Simulation summary

crystal  space group  case  experimental value  functional  remark  calculated bandgap energy [eV]
monoclinic NbTa4Ti5Cu5O25  C2/m, monoclinic  -  -  HSE06 hybrid DFT  -  2.15
Sn3PbTe4  Pm-3m  -  -  GGA-PBEsol  -  0.00
tetragonal Sn3O4  P42/mbc, tetragonal  -  Sn3O4 (phase not stated): optical gap = 2.62 eV (hydrothermally grown microspheres)  HSE06 hybrid DFT  -  2.35
HfSiC2  P3m1  +1% uniaxial strain along [0001], other dimensions held  -  MN12-SX  -  1.98
triclinic ThAlGa3CaN6  P1, triclinic  -  -  an optimally tuned hybrid with spin-orbit coupling  -  3.70
wolframite-type MoMgO4  P2/c, monoclinic  -  MoMgO4 (C2/m): band gap = 4.97 eV (single crystal, optical absorption edge)  r²SCAN+rVV10  -  2.90
monoclinic SnCd4SiO8  P2/m, monoclinic  -  -  DD-RSH-CAM  -  3.04
rhombohedral Rb3InO6H6  R-3c, rhombohedral  -  -  HSE06 hybrid DFT  -  4.86
cubic AmPdRa2O6  Fm-3m, cubic  -  -  r2SCAN meta-GGA  -  0.00
CaMgAu2  P4/mmm  +3.6% shear strain between [100] and [001]  -  HSE06 hybrid DFT  -  0.00
orthorhombic Ga5Sb3Se3  Pmm2, orthorhombic  -  -  GGA-PBEsol  doubtful: the gap is so narrow that the bands may be crossed or inverted  0.05
trigonal Ge3SeTe2  P3m1, trigonal  -  -  r2SCAN meta-GGA  -  0.60
CN  Pnnm  -  -  GLLB-SC  -  5.30
tetragonal Ag2PdCdY4  P4/mmm, tetragonal  1 + 1 superlattice  -  TM  -  0.00
tetragonal TiZrCa2O6  P4/mmm, tetragonal  -  -  TM  -  1.82
hexagonal Zn3Ni2Yb  P6/mmm, hexagonal  -  -  r2SCAN meta-GGA  -  0.00
rhombohedral GaSb  R-3m, rhombohedral  -2% uniaxial strain along [0001]  unstrained GaSb (phase not stated): band gap = 0.7 eV (direct, Γ15v-Γ1c transition)  r²SCAN+D3(BJ)  -  0.32
TmCrGe  P-62m  -  -  r2SCAN meta-GGA  4f levels left out  0.00
orthorhombic Sr4SeTe3  Cmmm, orthorhombic  on the lattice of Ba4SeTe3  -  CAM-B3LYP  -  5.32
monoclinic CoAgF4  C2/m, monoclinic  -  -  HSE06 hybrid DFT  -  2.18
orthorhombic NiMnCo2B2  Fmm2, orthorhombic  +2.25% shear strain between [001] and [100]  -  PBEsol+DMFT  -  0.00
PdS2O7  P21/c  -  -  HSE06 hybrid DFT  -  3.57
monoclinic UMgRb2Te4  P2/m, monoclinic  -  -  HSE06 hybrid DFT  -  1.63
CdZn4Te5  I-4  -  -  r²SCAN+rVV10  -  1.66
monoclinic ErCuTe2O6Cl  P21/c, monoclinic  -  -  HSE06 hybrid DFT  4f levels left out  3.86
In4N3Sb  P3m1  on the lattice of In4N3As  -  HSE06 hybrid DFT  -  0.00
CuTaO3  R-3c  -  band gap = 2.23 eV (powder, diffuse reflectance)  r²SCAN+U+rVV10  -  1.58
tetragonal AgBa8  I4/mmm, tetragonal  -  -  r2SCAN meta-GGA  -  0.00
monoclinic FePSe4  C2/m, monoclinic  -  -  r²SCAN-L  -  0.00
orthorhombic TeO2  Pnma, orthorhombic  -  TeO2 (α, P41212): optical gap = 3.75 eV  HSE06 hybrid DFT  -  4.25
Ag3SiCl2F6  C2/m  -  -  HSE06 hybrid DFT  -  0.00
rhombohedral Ga2CuMg  R3m, rhombohedral  -  -  r2SCAN meta-GGA  -  0.00